We ran r2SCAN with HSE06 band edges on a V_Mg center in Mg2GeS4 (Pnma) (Wyckoff position 4c at (0.23, 0.25, 0.5)) (remark: further charges may be stable) and found that its charge-state transition level (0/2+) referenced to the VBM is 0.71 eV, its charge-state transition level (0/2+) under the CBM is 2.78 eV, its acceptor ionization energy (−/0) is 1.27 eV, its charge-state transition level (−/0) under the CBM is 2.22 eV, its charge-state transition level (2−/−) referenced to the VBM is 1.34 eV and its charge-state transition level (2−/−) under the CBM is 2.15 eV.
When Ta2FeSi2 (C2/m) is calculated with DFT (r2SCAN), the ρλ along the worst axis is 37.6 ×10⁻¹⁶ Ω m².
We ran r2SCAN with HSE06 band edges on a V_O center in Li3NbO4 (P2/c) (Wyckoff position 4g (0.26, 0.14, 0.02)) and found that its ZPL position for hole capture by a center of charge +1 is 3.82 eV, its d_FC (hole capture, initial charge state +1) is 1.39 eV, its ⟨ħω⟩ (h⁺ capture, initial q = +1) is 65 meV, its HR factor S, lower limit (h⁺ capture, charge state +1) is 21.3, its classical hole capture barrier (q = +1) is 1.06 eV and its emission peak energy for radiative hole capture in charge state +1 is 2.43 eV.
When Cd4STe3 (R3m) is calculated with DFT (LDA), the V/N is 31 Å3/atom.
We ran DFT (r2SCAN) on Ba4AuN (Cmcm) and found that its real part ε_1 of the complex permittivity for 633 nm light is 1.7 and its imaginary relative permittivity (2nk) at 633 nm is 4.0.
We ran r2SCAN+rVV10 on PtAu3Bi6 (P21/c) and found that its ρλ along the worst axis is 22.5 ×10⁻¹⁶ Ω m².
We ran DFT (r2SCAN) on Gd3Si2S8Br (C2/c) and found that its principal component of the electric field gradient at the silicon site is -1.03 ×10²¹ V/m², its η of the EFG at Si is 0.02, its principal component of the electric field gradient at the bromine site is -13.0 ×10²¹ V/m², its η of the EFG at Br is 0.10, its unsigned quadrupole coupling constant (QCC) of Br is 97.0 MHz and its frequency of the uppermost Br NQR line is 48.6 MHz.
We ran r2SCAN+U on ScTiO3 (R-3) and found that its ratio of bulk to shear moduli (K/G) is 3.37, its compressional wave velocity is 8.07 km s⁻¹, its v_t is 3.72 km s⁻¹, its v_m is 4.19 km s⁻¹, its θ_D is 558 K and its minimum lattice contribution to the thermal conductivity is 1.7 W m⁻¹ K⁻¹.
We ran DFT (r2SCAN) on a Co_Rh center (site 2 of 2) in NbRh (Pmma) (1/12 substitution) and found that its ΔE_sub is 1.2 eV.
In experiments on TbO2 (Fm-3m), the formation enthalpy is -971.4 kJ/mol (powder, solution calorimetry on a series of terbium oxides). We ran BLYP on fluorite-type TbO2 (4f in valence) and found that its formation energy is -3.1 eV per atom.
We ran DFT (r2SCAN) on La2FeTe4 (P21/m) (remark: the magnetic order is undecided) and found that its maximum on-site magnetic moment is 2.89 μ_B, its μ_0M_s is 0.16 T, its unsigned degree of spin polarisation at E_F is 19 % and its energy of the lowest non-ferromagnetic order relative to the ferromagnetic state is 0.0 meV per magnetic atom.
We ran r2SCAN+rVV10 on NbWMn4GaGe (R3m) and found that its total magnetic moment per atom is 1.3 μ_B/atom.
When C16H7CuN9 (P-1) is calculated with r2SCAN+rVV10, the stiffness coefficient c44 is 8.4 GPa, the stiffness coefficient c55 is 12.6 GPa, the stiffness coefficient c66 is 5.7 GPa, the stiffness coefficient c14 is -2.8 GPa, the stiffness coefficient c15 is 3.3 GPa and the stiffness coefficient c16 is 0.0 GPa.
We ran r2SCAN+rVV10 on TlInS (P21/m) and found that its principal component of the electric field gradient at the sulfur site is 1.05 ×10²¹ V/m², its η of the EFG at S is 0.70, its unsigned quadrupole coupling constant (QCC) of S is 1.76 MHz and its frequency of the uppermost S NQR line is 0.947 MHz.
When a H_O center in sinoite (Si2ON2) is calculated with DD-RSH-CAM (remark: further charges may be stable), the photoluminescence linewidth at 300 K for recombination of a valence-band hole with the defect in charge state 0 is 0.72 eV.
When Sr2Ag3Sn2 (C2/m) is calculated with DFT (r2SCAN), the n(Ag 4d) per atom summed over filled states is 9.9, the DOS-weighted average of E − E_F over occupied Ag 4d states is -4.89 eV, the n(Sn 5s) per atom summed over filled states is 1.7, the DOS-weighted average of E − E_F over occupied Sn 5s states is -7.18 eV, the n(Sn 5p) per atom summed over filled states is 3.6 and the DOS-weighted average of E − E_F over occupied Sn 5p states is -2.07 eV.
We ran MACE-MPA-0 (machine-learned potential) on Ti4RuFe3 (I4/mmm) (at p = 6 GPa) and found that its V/N is 13 Å3/atom.
When a (001)-oriented surface of KLiGe2O5 (P21/c) is calculated with DFT (r2SCAN), the surface energy per unit area is 0.4 J m⁻².
When Zr2V3Si4 (P21/c) is calculated with DFT (r2SCAN), the ρλ along the worst axis is 23.5 ×10⁻¹⁶ Ω m².
We ran r2SCAN with HSE06 band edges on a Zn_In center in ZnIn2SnP4 (I-42m) (at the allowed chemical potentials that minimize its formation energy) and found that its formation energy at the VBM for charge state +1 is 1.52 eV, its formation energy at the VBM for charge state 0 is 0.87 eV and its formation energy at the VBM for charge state -1 is 0.91 eV.
We ran DFT (r2SCAN) on Fe2Rh6Pd (C2/m) and found that its average Bader charge of Fe is 0.75 e, its average Bader charge of Rh is -0.20 e and its average Bader charge of Pd is -0.27 e.
We ran r2SCAN+rVV10 on Ba2Pt3AuBi4 (P-4m2) and found that its bare intraband plasma frequency ħω_p is 3.87 eV, its minimum unscreened ħω_p over polarizations is 2.39 eV, its lowest plasmon excitation energy is 11.07 eV, its −ε′/ε″ (633 nm) is 0.15, its solar absorptance of an opaque sample is 44 % and its visible light transmittance of a 10 nm film is 34 %.
When Au2AgSn (P4/mmm) is calculated with OFR2, the V/N is 19 Å3/atom.
We ran DFT (r2SCAN) on a Se_S center in a sheet of In2TeS (1/9 substitution) and found that its cell length a is 4.134 Å, its distance between the outermost atomic planes is 5.476 Å, its average distance from the dopant site to its 3 nearest neighbors is 2.700 Å and its per-atom area change ΔA/A_0 is 0.391 %.